hexagonal SrPt₂Zn₃ in #191, +3.38% shear, axes [11-20] and [1-100] by DFT (LDA) -> DOS near E_F (about ±0.2 eV) 0.353 states/eV per atom
orthorhombic Y₃Zn₄Ge₄ in #71 by DFT-r2SCAN -> ε_1 at 633 nm 3.3, imaginary part of the dielectric function at 633 nm 20
triclinic KGeTe₃ in #2 by DFT-r2SCAN -> cell length a 7.360 Å, b lattice parameter 7.799 Å, c 8.027 Å
trigonal Tl₂CuVCl₆ in #164 by r2SCAN+U+rVV10 -> V spin moment magnitude (with SOC) 1.80 μ_B, total spin magnetic moment with spin-orbit coupling 2.00 μB per formula unit
rhombohedral ZnInPS in #160, n-type conduction by r2SCAN+SOC -> thermopower at 600 K for a doping level of 1e+18 cm⁻³ -349 uV/K, thermopower at 600 K for a doping level of 1e+19 cm⁻³ -167 uV/K, thermopower at 600 K for a doping level of 1e+20 cm⁻³ -55 uV/K
hollandite-type KRu₄O₈ by DFT-r2SCAN -> magnetic moment per atom 0.0 Bohr magnetons per atom
orthorhombic CuAgPtNiAl₄ in #47 by DFT-PBEsol -> mass density 8.142 g cm⁻³, average nearest-neighbour interatomic distance 2.568 Å, cell length a 2.994 Å, b lattice parameter 5.982 Å, c 6.071 Å, average distance from the Cu site to its 8 nearest neighbors 2.529 Å
triclinic CuWO₄ in #2 by r2SCAN+U+rVV10 -> shear modulus μ 61 GPa, elastic modulus (E) 161 GPa
Ca(OH)₂-II by DFT-r2SCAN -> volume 9 Å3/atom [measured: Ca(OH)2 (P-3m1): volume 10.96 Å³/atom (298 K, diffraction)]
hexagonal WS₂ in #187, P_S defect, 2h (1/3, 2/3, z) site with z = 0.08, growth conditions minimizing the defect formation energy by r2SCAN+rVV10 with HSE06 band edges -> formation energy at the VBM for charge state 0 1.24 eV, formation energy at the VBM for charge state -1 1.36 eV
Sr4Ce3PaN8 in R-3m by DFT-r2SCAN -> Fermi-level DOS projected onto Sr 4d orbitals (per eV per Sr atom) 0.17, Fermi-level DOS projected onto Ce 5d orbitals (per eV per Ce atom) 0.11, Fermi-level DOS projected onto Ce 4f orbitals (per eV per Ce atom) 2.55, Fermi-level DOS projected onto Pa 6d orbitals (per eV per Pa atom) 0.073, Fermi-level DOS projected onto Pa 5f orbitals (per eV per Pa atom) 0.12, Fermi-level DOS projected onto N 2p orbitals (per eV per N atom) 0.012
rhombohedral GaS in #166 by DFT-HSE06 -> computed minimum vertical gap between the valence and conduction bands 2.59 eV, computed electronic band gap E_g with SOC included 2.41 eV [measured: GaS (3-layer polytype, R-3m): band gap 2.55 eV (film, room-temperature photoluminescence)]
monoclinic Ga₃P₂Sb in #8 by AM05 (remark: doubtful: it includes the strain energy of another functional's geometry) -> formation enthalpy -0.3 eV/atom
Ca3AsN in Pnma by DFT-r2SCAN -> centroid of the Ca-projected phonon DOS 185 cm^-1, centroid of the As-projected phonon DOS 114 cm^-1, centroid of the N-projected phonon DOS 400 cm^-1
cubic In₂O₃ by DFT-PBEsol -> low-frequency dielectric constant 11
tetragonal CeMnSi in #129 by DFT-r2SCAN -> Si 3p PDOS per atom integrated over occupied states 3.2, occupied Si 3p band center relative to the Fermi level -2.60 eV
hexagonal (NO₂)(PO₃) in #176 by r2SCAN+rVV10 -> magnetic moment per atom 0.0 Bohr magnetons per atom
AuIBr in P-1 by r2SCAN+rVV10 -> imaginary part of the dielectric constant due to interband transitions at 3 eV 2.8, imaginary part of the dielectric constant due to interband transitions at 5 eV 3.8
monoclinic SrV₂O₆ in #12 by DFT-HSE06 -> computed minimum direct energy gap 4.153 eV, directional harmonic mean hole mass ⟨1/m_h*⟩⁻¹ 1.614 m0
tetragonal Ti₃Co₂Zn in #123 by DFT-r2SCAN -> Drude plasma energy ħΩ_p 2.34 eV, v_F,rms 2.58 ×10⁵ m/s, electrical resistivity times electron MFP 25.2 ×10⁻¹⁶ Ω m², min. plasma freq. 0.85 eV, maximum plasma frequency 2.81 eV, resistivity scaling figure of merit ρλ for the best axis 17.7 ×10⁻¹⁶ Ω m²
rhombohedral Pb₃SnBeTe₅ in #160 by DFT-PBEsol -> volume 30 Å3/atom
La2SiO5 in P21/c, electrons by r2SCAN+SOC (remark: The electrons are so heavy that they may hop rather than move in bands, which the calculation assumes) -> thermopower at 300 K for a doping level of 1e+18 cm⁻³ -788 uV/K, thermopower at 300 K for a doping level of 1e+19 cm⁻³ -590 uV/K, thermopower at 300 K for a doping level of 1e+20 cm⁻³ -392 uV/K, thermopower at 300 K for a doping level of 1e+21 cm⁻³ -195 uV/K
monoclinic La₄RuSe₂S in #10 by r2SCAN+rVV10 -> Fermi-level DOS projected onto La 5d orbitals (per eV per La atom) 1.03, Fermi-level DOS projected onto La 4f orbitals (per eV per La atom) 0.11, Fermi-level DOS projected onto Ru 4d orbitals (per eV per Ru atom) 0.32, Fermi-level DOS projected onto Se 4p orbitals (per eV per Se atom) 0.074, Fermi-level DOS projected onto S 3p orbitals (per eV per S atom) 0.074
orthorhombic La₆RuAu₅ in #71 by DFT-r2SCAN -> Ru-site V_zz 0.44 ×10²¹ V/m², (V_xx − V_yy)/V_zz at the Ru site 0.40